Computed values

| formula | symmetry | system | method | remark | result | experiment |
|---|---|---|---|---|---|---|
| triclinic CH7Ga3O | #2 | - | HSE06+BSE | - | binding energy of the first direct exciton 1.169 eV; E_opt (first bright exciton) 2.739 eV | - |
| tetragonal Zr2VZnN | #123 | - | r2SCAN | - | volume 15.7 A^3/atom | - |
| monoclinic NbCr3C2N2 | #12 | - | HSE06 | - | electronic density of states near the Fermi level (within about 0.2 eV) 0.243 states/eV per atom | - |
| Hf5Al2C3 | R-3m | - | r2SCAN | - | plasma frequency 3.83 eV; root mean square (RMS) electron velocity on the Fermi surface 6.06 ×10⁵ m/s; electrical resistivity times electron MFP 20.8 ×10⁻¹⁶ Ω m²; smallest principal plasma frequency 1.76 eV; highest plasma frequency ωp in any direction 4.53 eV; ρλ along the most favorable axis 15.2 ×10⁻¹⁶ Ω m² | - |
| glassy Ta0.62Ni0.07Si0.23B0.08 | - | - | r2SCAN | a learned potential made the glass | specific mass 13.1 g/cm^3 | - |
| La6In2Al | P31m | neutral In vacancy, 27-atom cell, from the pure elements | PET-OMAD-S (machine-learned potential) | doubtful: it relaxed to a cell whose proportions differ from the given one's by over 8% | E_form 0.93 eV | - |
| monoclinic Ti2(PO4)2(SeO4) | #9 | - | r2SCAN | - | Ti 3d electron count per atom (filled states) 1.9; occupied Ti 3d band centre relative to the VBM -3.89 eV; P 3p electron count per atom (filled states) 1.0; occupied P 3p band centre relative to the VBM -5.03 eV; Se 4p electron count per atom (filled states) 1.3; occupied Se 4p band centre relative to the VBM -6.25 eV | - |
| monoclinic K2PuF7 | #15 | - | r2SCAN+U | - | opposite-spin valence band edge below the VBM 0.35 eV; energy separation between the spin-up and spin-down conduction band minima 0.97 eV | - |
| molybdenite (MoS2) | #194 | Mo-site K | r2SCAN+rVV10 with HSE06 band edges | further charges may be stable | (0/-) CTL above the VBM 0.39 eV; (0/-) CTL below the CBM 1.08 eV; (-/2-) CTL above the VBM 0.68 eV; (-/2-) CTL below the CBM 0.80 eV; (2-/3-) CTL above the VBM 1.40 eV; (2-/3-) CTL below the CBM 0.07 eV | - |
| HfTi3N | Pmn21 | (010) surface, ending in Hf over Ti | r2SCAN | - | work function 3.42 eV | - |
| orthorhombic Cs2AgTaS4 | #70 | hole-type charge carriers | r2SCAN + SOC | - | thermopower S with 1e+18 carriers/cm³ at 300 K 692 μV/K; thermopower S with 1e+19 carriers/cm³ at 300 K 494 μV/K; thermopower S with 1e+20 carriers/cm³ at 300 K 297 μV/K; thermopower S with 1e+21 carriers/cm³ at 300 K 106 μV/K | - |
| orthorhombic Ga5As3Se3 | #25 | Ga-site Gd, on the 2g position, fractional coordinates 0, 0.34, 0.01 | r2SCAN+rVV10 with HSE06 band edges | - | non-4f unpaired-electron count for net charge +1 1; non-4f unpaired-electron count for net charge 0 0.00 | - |
| CdMn3Br8 | R-3m | - | r2SCAN+U+rVV10 | - | u_rms of Cd along c at 298 K 0.179 Å; 298 K rms displacement ⟨u_⊥c²⟩^(1/2) of cadmium atoms 0.124 Å; u_rms of Mn along c at 298 K 0.165 Å; 298 K rms displacement ⟨u_⊥c²⟩^(1/2) of manganese atoms 0.124 Å; u_rms of Br along c at 298 K 0.137 Å; 298 K rms displacement ⟨u_⊥c²⟩^(1/2) of bromine atoms 0.130 Å | - |
| trigonal Rb2NiZn6 | #150 | - | PBEsol | - | volume 26.8 A^3/atom | - |
| rhombohedral Sc4PdPt2Zn | #166 | - | r2SCAN | - | unscreened Drude plasma energy 4.85 eV; lowest bare plasma energy over all polarisations 4.56 eV; lowest plasmon frequency 13.00 eV; plasmonic quality factor −ε1/ε2 at 633 nm 0.61; total solar absorptance of an opaque surface 40 %; visible light transmittance of a 10 nm film 57 % | - |
| tetragonal CsRbInAlSe4 | #125 | - | r2SCAN+rVV10 | - | volumetric mass density 4.67 g/cm^3; E_hull (compound itself excluded from the hull) 40 meV atom⁻¹; cohesive energy (E_coh) 3.57 eV/atom | - |
| Dy(SeO3)Cl | Pnma | - | r2SCAN | - | 44 component of the elastic stiffness tensor in Voigt notation 20.3 GPa; 55 component of the elastic stiffness tensor in Voigt notation 39.5 GPa; 66 component of the elastic stiffness tensor in Voigt notation 6.1 GPa | - |
| orthorhombic La3Ir3Ga | #63 | - | r2SCAN | - | La 5d PDOS at EF (states/eV/La atom) 0.45; La 4f PDOS at EF (states/eV/La atom) 0.046; Ir 5d PDOS at EF (states/eV/Ir atom) 0.27; Ga 4s PDOS at EF (states/eV/Ga atom) 0.035; Ga 4p PDOS at EF (states/eV/Ga atom) 0.36 | - |
| orthorhombic Mn5Co | #65 | (100) slab, film 3.5 angstroms in thickness | HSE06 | - | theoretical bandgap 0.00 eV | - |
| tetragonal Ca6MgGa | #139 | - | r2SCAN | - | electronic density of states near the Fermi level (within about 0.4 eV) 0.788 states/eV per atom | - |
| tetragonal TlAuS | #137 | - | r2SCAN | - | net magnetic moment μ 0.00 μB/atom | - |
| orthorhombic MgZnZrO4 | #74 | - | r2SCAN shifted to the HSE06 gap | - | direct-transition absorption onset at α = 1 × 10⁴ cm⁻¹ 4.95 eV; theoretical optical absorption onset relative to Eg 0.04 eV; direct-transition absorption onset at α = 10 × 10⁴ cm⁻¹ 6.18 eV; α_direct at λ = 589 nm 0.00 per μm; limiting efficiency of a 0.5-micrometre-thick solar cell based on the direct absorption spectrum 0.0 % | - |
| orthorhombic ordered Mo0.5W0.5Pt2 | #59 | - | HSE06 | doubtful: it includes the strain energy of another functional's geometry | E_form -0.41 eV/atom | - |
| alpha-TeO2 | - | - | r2SCAN | - | 11 component of the elastic stiffness tensor in Voigt notation 51.8 GPa; 12 component of the elastic stiffness tensor in Voigt notation 47.2 GPa; 13 component of the elastic stiffness tensor in Voigt notation 18.3 GPa; 33 component of the elastic stiffness tensor in Voigt notation 89.8 GPa; 44 component of the elastic stiffness tensor in Voigt notation 26.4 GPa; 66 component of the elastic stiffness tensor in Voigt notation 60.6 GPa | C11 56 GPa (paratellurite, single crystal, constant electric field), C12 55.1 GPa (single crystal, resonant ultrasound down to 10 K), C13 22 GPa (tetragonal, single crystal), C33 108.5 GPa, C44 26.5 GPa (paratellurite, single crystal, constant electric field), C66 72.9 GPa (single crystal, resonant ultrasound down to 10 K) |
| tetragonal SrAu5Zn | #119 | - | HSE06 | doubtful: the k-mesh, or the interpolation on it, may be too coarse | electronic density of states near the Fermi level (within about 0.2 eV) 0.344 states/eV per atom | - |
| Ca2TaIr4Ga3 | P-4m2 | - | r2SCAN | - | plasma frequency 3.46 eV; root mean square (RMS) electron velocity on the Fermi surface 4.55 ×10⁵ m/s; electrical resistivity times electron MFP 20.4 ×10⁻¹⁶ Ω m²; smallest principal plasma frequency 2.14 eV; highest plasma frequency ωp in any direction 3.95 eV; ρλ along the most favorable axis 16.0 ×10⁻¹⁶ Ω m² | - |
| A-type Y2O3 | #164 | - | r2SCAN | - | E_form -3.82 eV/atom | Y2O3 (Ia-3): formation enthalpy -1905.3 kJ/mol (298 K) |
| Mg6ZrS8 | Fm-3m | electrons | HSE06 + SOC | - | thermopower S with 1e+18 carriers/cm³ at 300 K -663 μV/K; thermopower S with 1e+19 carriers/cm³ at 300 K -465 μV/K; thermopower S with 1e+20 carriers/cm³ at 300 K -268 μV/K; thermopower S with 1e+21 carriers/cm³ at 300 K -87 μV/K | - |
| trigonal BaSrPd2Zn2 | #164 | - | r2SCAN | - | E_form -0.56 eV/atom | - |
| monoclinic Fe3NiSb4 | #10 | - | r2SCAN | - | bulk modulus 82 GPa | - |
| monoclinic LuZnGaO4 | #10 | - | r2SCAN | - | volume 12.2 A^3/atom | - |
| LaCu4In | F-43m | +2% biaxial strain in the (001) plane | PBEsol | without LO-TO splitting | highest optical phonon frequency at Γ 220 cm-1 | - |